First-principles data

EuBr2·6H2O [P321, trigonal]; HSE06; calculated band gap 2.41 eV
Ru2ZrSn [P4/mmm, tetragonal]; HSE06; calculated band gap 0.00 eV
Ga2SeTe2 [R-3m]; HISS+SOC; calculated band gap 0.00 eV [observed: Ga2SeTe2 (defect zincblende, vacancies without long-range order, F-43m): band gap = 1.27 eV (optical transmission and reflectance)]
ZnTe [F-43m]; GW (G0W0 from r2SCAN); calculated band gap 2.65 eV [observed: band gap = 2.26 eV (bulk)]
ZrCo2SiC [Cmcm, orthorhombic]; HSE06; calculated band gap 0.00 eV
Ga2S2Se [Imm2, orthorhombic]; r2SCANh; calculated band gap 1.70 eV
RhNbO4, film with its surfaces parallel to the (001) planes, ~13 Å thick, indexed on the ordered crystal's axes, outermost O replaced by S; TM; calculated band gap 0.28 eV
RbEu2F8 [C2/m, monoclinic]; HSE06; calculated band gap 0.00 eV
LuAgP2 [P4/nmm], on the lattice of LuCuP2; HSE06; calculated band gap 0.00 eV
ordered Mg0.5Zn0.5S0.75Se0.25 [P3m1, trigonal], +1% [11-20] uniaxial strain; r2SCAN; calculated band gap 2.41 eV
strontium aluminum fluoride [I4/m, tetragonal]; r2SCAN; calculated band gap 8.07 eV
Li2SrSiSe4 [I-42m, tetragonal]; r2SCAN+rVV10; calculated band gap 2.32 eV